Formula	Space group	Case	Theory	Result	measured
Ni-Au-Ga compound Ni4AuGa3	Cmmm, #65	-	r²SCAN	bulk modulus K 178 GPa	-
P-4m2 Si3Ge(112) [diamond structure (110)] on Fm-3m PbSe(110)	-	-	r2SCAN+rVV10 with HSE06 band edges	barrier height for holes going from the film to the substrate 0.26 eV	-
manganese cobalt silicide Mn3Co4Si	I4/mmm, #139	(101)-oriented surface, terminated by a half-occupied layer of Co over Mn, Co, Mn, Co and Mn	r²SCAN	work function Φ 4.05 eV	-
La-Co compound La2Co	R-3m, #166	-	r²SCAN	abs(C_Q) for Co 11.5 MHz; highest-frequency Co NQR line 2.46 MHz	-
BiCuOSe	P4/nmm	-	r2SCAN+rVV10	lattice constant a 3.902 Å; c 8.955 Å	a = 3.921, c = 8.913 Å (298 K)
Ga4O8Si	C2/m, #12	-	r²SCAN	ΔE(VB1–VB2) 0.34 eV	-
cadmium beryllium sulfide CdBeS2	Pna21, #33	Cd self-interstitial	HSE06	trap level E_t − E_v (−/2−) 3.36 eV; trap depth E_c − E_t (−/2−) 0.23 eV	-
Bi4P6S18	P21/c, #14	-	r2SCAN+rVV10	E_exf 36.9 meV/Å²; E_exfoliation 87 meV per atom; E_exf (unrelaxed layer) 46.7 meV/Å²	-
bismuth titanium oxide Bi2Ti4O11	C2/c, #15	-	HSE06	theoretical E_g 3.65 eV	optical gap 3.24 eV (monoclinic, powder, UV-Vis diffuse reflectance)
Cu2ZnPbS4	I-42m	-	PBEsol	lowest zone-center optical phonon frequency (negative if imaginary) 68.20 cm^-1; lattice thermal conductivity parallel to c (300 K) 6.352 W/m-K	-
Y3Pd2AgIn3	P-62m	-	r²SCAN	average interband ε₂ between 800 and 2500 nm 27	-
AlB2-type yttrium disilicide (10-11) on top of hexagonal niobium nitride (10-11)	-	-	r2SCAN+rVV10	work of separation 3.02 J/m²; shortest distance across the interface 2.58 Å; contact potential across the interface 0.519 eV	-
GeO2	P1, #1	-	HSE06	theoretical smallest valence-to-conduction band separation at the same k-point 5.30 eV; theoretical fundamental gap including spin–orbit effects 5.30 eV	GeO2 (rutile, P42/mnm): band gap 4.68 eV (10 K, optical absorption), band gap 4.68 eV
niobium nickel germanide NbNiGe2	P4/nmm, #129	-	r²SCAN	shear modulus μ 101 GPa; tensile modulus 251 GPa; Poisson ratio 0.24; ρ 8.31 g/cm^3; bulk modulus 164 GPa; universal anisotropy 0.26	-
CaCo3Si4O12	P1	-	r2SCAN+U	m_e* along a 12 m_e	-
Li-Hf-Al compound Li2HfAl9	P4/mmm, #123	-	r²SCAN	DOS(E_F) 0.29 per eV per atom	-